{"compound": "clinoenstatite-type GeMgO3", "system": "Mg vacancy (V_Mg), Wyckoff site 4e at 0, 0.73, 0.25, growth conditions giving the lowest defect formation energy", "method": "r2SCAN with HSE06 band edges", "remark": "further charges may be stable", "formation energy with Fermi level in mid gap [eV]": 3.30}
{"compound": "anatase O2Ti", "method": "HSE06 hybrid DFT", "computed band gap [eV]": 3.71, "measured": "band gap = 3.2 eV (anatase)"}
{"compound": "O5SeTi", "space_group": "Pnma", "method": "r2SCAN meta-GGA", "computed least direct gap slope with log volume [eV]": -1.82, "hydrostatic bulk modulus [GPa]": 86.3}
{"compound": "Zr8Co2N", "space_group": "C2/m", "system": "-1.2% uniaxial strain along [010]", "method": "SevenNet-0 (machine-learned potential)", "volume [Å³/atom]": 18.9}
{"compound": "C6H4KN3O3S", "space_group": "P212121", "method": "r2SCAN+rVV10", "gap slope with pressure [meV/GPa]": -11.4, "computed gap slope with log volume [eV]": 0.24, "computed least direct gap slope with log volume [eV]": 0.13, "hydrostatic bulk modulus [GPa]": 20.8}
{"compound": "monoclinic O2Zr", "system": "V_Zr-mediated Mg_Zr diffusion, 6- charge state", "method": "RPA+ on r2SCAN's orbitals", "remark": "The guest and the vacancy have formal charges of one sign, so they may repel, and be kept together only by the definition; this method missed its lab check", "migration barrier (along [0 0 1]) [eV]": 1.93}
{"compound": "IrCo2Al2Ga", "space_group": "I4/mmm", "method": "HSE06 hybrid DFT", "remark": "doubtful", "formation energy [eV/atom]": -0.59}
{"compound": "Ca2CuO2Br", "space_group": "R-3m", "method": "r2SCAN meta-GGA", "field gradient Vzz (Ca) [×10²¹ V/m²]": 5.07, "field gradient's asymmetry (Ca)": 0.00, "quadrupole coupling size (Ca) [MHz]": 5.00, "highest NQR line (Ca) [MHz]": 1.07, "field gradient Vzz (Cu) [×10²¹ V/m²]": -9.87, "field gradient's asymmetry (Cu)": 0.00}
{"compound": "ScTe", "space_group": "P63/mmc", "system": "under an applied pressure of 3 GPa", "method": "DFT (PBEsol)", "lowest optical phonon at the zone centre (negative if imaginary) [cm⁻¹]": 82.22}
{"compound": "ClCuHgSe", "space_group": "Pbam", "method": "r2SCAN meta-GGA", "shear modulus [GPa]": 12.1, "Young's modulus [GPa]": 32.5, "Poisson ratio": 0.35, "density [g/cm³]": 6.54, "hydrostatic bulk modulus [GPa]": 34.6, "universal anisotropy index": 0.37, "measured": "ClCuHgSe (orthorhombic): density = 6.67 g/cm³ (X-ray density from lattice parameters, X-ray diffraction)"}
{"compound": "BrNTh", "space_group": "P4/nmm", "method": "PET-OMat-S (machine-learned potential)", "remark": "doubtful: it relaxed to a cell whose proportions differ from the given one's by over 8%", "volume [Å³/atom]": 24.5}
{"compound": "ordered Sn0.25Ge0.5Si0.25", "space_group": "I-42d", "method": "r2SCAN meta-GGA", "electrons per atom (filled shells, Sn 5s)": 1.3, "band centre from the valence band top (filled shells, Sn 5s) [eV]": -7.84, "electrons per atom (filled shells, Sn 5p)": 2.4, "band centre from the valence band top (filled shells, Sn 5p) [eV]": -3.35, "electrons per atom (filled shells, Ge 4s)": 1.3, "band centre from the valence band top (filled shells, Ge 4s) [eV]": -9.21}